optB86b-vdW run on rock-salt ScS in Fm-3m, (110) surface, 7.3 Å film (remark: doubtful: it includes the strain energy of another functional's geometry) finished: surface formation energy = 1.3 J/m2
DFT-PBEsol run on AlAgRuTa in I4̄m2, No. 119 finished: frequency of the lowest Γ-point optical mode (negative values denote imaginary frequencies) = 102.5 cm^-1
DFT-r2SCAN run on Mg₂BaSi₂ in I4/mmm, No. 139 finished: bulk modulus = 53 GPa
DFT-PBE run on D022 Al₃Ti finished: shear elastic modulus = 88 GPa, modulus of elasticity in tension = 206 GPa [measured: shear modulus = 93 GPa (tI8, polycrystal, average of single-crystal constants), Young's modulus = 215 GPa]
DFT-PBE run on Na₃CO₂I₃ in Cmcm, No. 63 finished: atomic volume = 37 Å3/atom
PET-OMat-S (machine-learned potential) run on RuMn in Pm-3m finished: G_VRH = 104.3 GPa, VRH Young's modulus = 271.1 GPa, C11 = 311.8 GPa, C12 = 182.0 GPa, C44 = 143.4 GPa, Poisson's ratio νH in the Hill approximation = 0.299
DFT-PBE run on HgCdMgS₃ in P3m1, No. 156 finished: computed minimum direct band gap = 0.801 eV
DFT-PBEsol run on LiF in Fm3̄m, No. 225, at 20 GPa finished: bulk modulus = 153 GPa [measured: LiF (NaCl structure, Fm-3m) at ambient pressure: bulk modulus = 66.51 GPa (ultrasonic)]
vdW-DF-cx run on L12 Al₃Sc finished: computed bandgap = 0.0 eV
Tersoff (force field) run on moissanite-6H (SiC), +1.5% uniaxial strain along [0001] finished: energy relative to the unstrained structure = 3.863 meV atom⁻¹, applied uniaxial stress (σ > 0 for tension) = 8.111 GPa
DFT-r2SCAN run on Ba(BrO3)Br in Cmc21 finished: E_form = -1.1 eV atom⁻¹
r²SCAN+rVV10 run on TiZr₂N₄ in R3̄m, No. 166 finished: atomic volume = 12 Å3/atom
PET-OMat-S+D3(BJ) (machine-learned potential) run on Sn2S3Se in Pm, sheet, 3 layers finished: energy of cleavage = 0.3 J/m2
DFT-r2SCAN run on Mo₂Cr₂N₅ in I4/mmm, No. 139 finished: ρ_calc = 6.72 g cm⁻³, atomization energy per atom = 5.27 eV atom⁻¹, density of states at the Fermi energy = 0.22 per eV per atom
BEEF-vdW run on SrNaSb in P6̄2m, No. 189 finished: ρ_calc = 3.91 g cm⁻³
r²SCAN+U run on rutile-type CrO₂ finished: atomic volume = 9 Å3/atom [measured: volume = 9.50 Å³/atom (diffraction)]